Simulation summary

Task: estimate the optB88-vdW result for orthorhombic Y₂Cu₂Cd [Immm, no. 71].
Answer: volume 20.8 Å³ per atom

Q: What does r²SCAN give for SnPb3S3Se [R3m]?
A: The volume is 26.8 Å³ per atom.

Task: estimate the EAM (force field) result for tetragonal CoCu₈ [I4/mmm, no. 139].
Answer: volume 11.8 Å³ per atom

Q: What does r2SCAN+rVV10 give for tetragonal LiRuCl₂F₄ [P-42₁m, no. 113]?
A: The volume is 14.8 Å³ per atom.

Task: estimate the PBEsol result for Ti4Ru2Fe4Ir2Zn3Ga [Fmm2].
Answer: volume 13.0 Å³ per atom

Q: What does HSE06 give for Ba2ZnSn [Imm2]?
A: The volume is 34.5 Å³ per atom.

Task: estimate the r2SCAN+D4+SOC result for orthorhombic Mg₈SeTe₇ [Pmm2, no. 25].
Answer: volume 32.4 Å³ per atom

In the lab, CaNiSi2O6 (C2/c) shows a volume of 10.89 Å³/atom (diffraction).
Task: estimate the r2SCAN+U result for CaNiSi₂O₆ clinopyroxene.
Answer: volume 10.9 Å³ per atom

Experimentally, In2S3 (R-3c) has a volume of 21.83 Å³/atom (diffraction).
Task: estimate the r2SCAN+rVV10 result for corundum-type indium sulphide.
Answer: volume 22.1 Å³ per atom

Task: estimate the r²SCAN result for trigonal Hf₄Ir₂Cu₃ [P-3m1, no. 164].
Answer: volume 17.0 Å³ per atom

Q: What does r2SCAN+rVV10 give for triclinic C₁₂H₁₉NNiSi [P-1, no. 2]?
A: The volume is 9.1 Å³ per atom.

Task: estimate the r²SCAN result for CrMnIr6 [P-6m2].
Answer: volume 13.8 Å³ per atom

Q: What does LDA give for GeSi2 [Imma] (+0.5% uniaxial strain along [010])?
A: The volume is 20.6 Å³ per atom.

Q: What does r2SCAN+U give for Cs3Mg3TaW3O16 [R3c]?
A: The volume is 18.3 Å³ per atom.

As measured, RbH2I3O9 (P1) has a volume of 15.07 Å³/atom (293 K, diffraction).
Q: What does r²SCAN give for triclinic RbH₂I₃O₉ [P1, no. 1]?
A: The volume is 15.1 Å³ per atom.

Task: estimate the r²SCAN result for LiSi2B [P42/nmc].
Answer: volume 12.8 Å³ per atom